CuInSe2 [P-4m2], at 300 K
functional: r2SCAN+rVV10
50% thermal conductivity accumulation frequency at 100 nm grain size: 43 cm^-1
90% thermal conductivity accumulation frequency at 100 nm grain size: 92 cm^-1

rhombohedral Ni₃Se₂Sn₂ [R3̄m]
functional: DFT-r2SCAN
worst-axis ρ0λ: 30.0 ×10⁻¹⁶ Ω m²

tetragonal Al₂GeTe [I4̄2d]
functional: DFT-r2SCAN
ε∞ (r2SCAN): 10.07

tetragonal Mg₄Pd₁₅Zn [P4/mmm]
functional: DFT-r2SCAN
density of states at the Fermi level: 0.93 per eV per atom

trigonal AgBiO₆Te [P3̄1c]
functional: DFT-r2SCAN
Vzz at the Te nucleus: 4.54 ×10²¹ V/m²
Te-site field-gradient asymmetry parameter: 0.00
Vzz at the O nucleus: -12.1 ×10²¹ V/m²
O-site field-gradient asymmetry parameter: 0.74
absolute value of the nuclear quadrupole coupling constant of oxygen: 7.50 MHz
O NQR frequency ν_NQR (highest line): 2.07 MHz

trigonal Br₆MoNaTl [P3̄1c]
functional: r2SCAN+U+rVV10
Neel temperature: 453 K
molecular-field ordering temperature: 692 K
paramagnetic Curie–Weiss temperature: 618 K
energy width of the spin-wave spectrum: 263 meV
highest magnon speed: 32 km s⁻¹

monoclinic Mg₆SSe₄Te [Cm]
functional: DFT-r2SCAN
average distance d_avg from Te to the 4 nearest atoms: 2.733 Å
average distance d_avg from S to the 4 nearest atoms: 2.486 Å

monoclinic O₅SrUZn [C2/c]
functional: DFT-r2SCAN
effective hole mass mh along the reciprocal axis a*: 0.77 m_e
hole effective mass along [010]: 1.8 m_e
c-axis hole mass mh,c: 6.5 m_e

BN, Br migration by the interstitial mechanism, hexagonal, charge -1
functional: DFT-HSE06
remark: this method missed its lab check
migration barrier in the (0 0 1) plane: 0.20 eV

orthorhombic Fr₂PtS₂ [Immm]
functional: r2SCAN+rVV10
E(VB) − E(VB−1): 1.04 eV

orthorhombic BaOSnTe [Pnma]
functional: r2SCAN+rVV10
K0: 36 GPa

tetragonal Cr₄PdV₅ [P4/mmm]
functional: DFT-r2SCAN
K0: 136 GPa

rhombohedral sodium azide
functional: DFT-PBEsol
elastic constant C44: -0.66 GPa

orthorhombic Ca₅In₆Y [Immm]
functional: DFT-r2SCAN
width of the hyperbolic frequency range: 0.00 eV
average interband contribution to Im(ε) in the 800–2500 nm range: 19

triclinic Cu₂S₃SeSnZn [P1]
functional: DFT-r2SCAN
maximum e33 over all directions: 0.20 C/m2
effective d33 along the optimum direction: 2.3 pC/N
largest shear piezoelectric strain coefficient: 4.2 pC/N
hydrostatic charge coefficient dh (absolute value): 0.5 pC/N
maximum longitudinal piezoelectric voltage coefficient g33*: 20.3 mV m/N
(k_t²)_max: 0.3 %

Mn2As [P4/nmm], +3% uniaxial strain along [100]
functional: mTASK
DOS within ~0.2 eV of EF: 0.510 states/eV per atom
spin polarisation of the electronic states near the Fermi level: -42.82 %
largest local spin magnetic moment μ_spin: 4.332 μB
measured: unstrained Mn2As (P4/nmm): ordered moment = 3.5 μB (for Mn, neutron powder diffraction)

tetragonal As₄BeMgSi₂ [I4̄], positive charge carriers (holes)
functional: r2SCAN+SOC
peak thermoelectric power factor per relaxation time at 300 K for a thermopower magnitude of 100 μV/K or more: 10 ×10¹⁰ W/(m K² s)

ScBiO2I2 [P4mm]
functional: r2SCAN+D3(BJ)
lowest zone-center optical phonon frequency (negative if imaginary): 24.87 cm^-1

cubic AlMg₂NbO₆ [Fm3̄m]
functional: DFT-HSE06
average volume per atom: 10.7 Å^3/atom

Ag4BiSb [F-43m]
functional: DFT-r2SCAN
DOS at the Fermi level (SOC included): 0.34 per eV per atom

orthorhombic Ir₃Sb₄Sr₂ [Fmmm]
functional: DFT-r2SCAN
reflectivity for light of wavelength 450 nm: 52 %
reflectivity for light of wavelength 550 nm: 47 %
reflectivity for light of wavelength 633 nm: 48 %
reflectivity for light of wavelength 650 nm: 47 %

tetragonal B₂CoFeLa [I4̄m2]
functional: DFT-r2SCAN
average QTAIM charge of La: 1.54 e
average QTAIM charge of Fe: -0.01 e
average QTAIM charge of Co: -0.19 e
average QTAIM charge of B: -0.67 e

hexagonal IrLaSb [P6̄2m], 121Sb Mössbauer spectrum
functional: DFT-r2SCAN
δ(Sb) relative to InSb: 0.91 mm/s
Sb Mössbauer quadrupole coupling constant e²qQ: -5.54 mm/s
Vzz at the Sb nucleus: 12.6 ×10²¹ V/m²
Sb-site field-gradient asymmetry parameter: 0.22

cubic BeCr₄CuSe₈ [F4̄3m]
functional: DFT-r2SCAN
site-projected magnetic moment of Cu: -0.15 μB
site-projected magnetic moment of Cr: 2.87 μB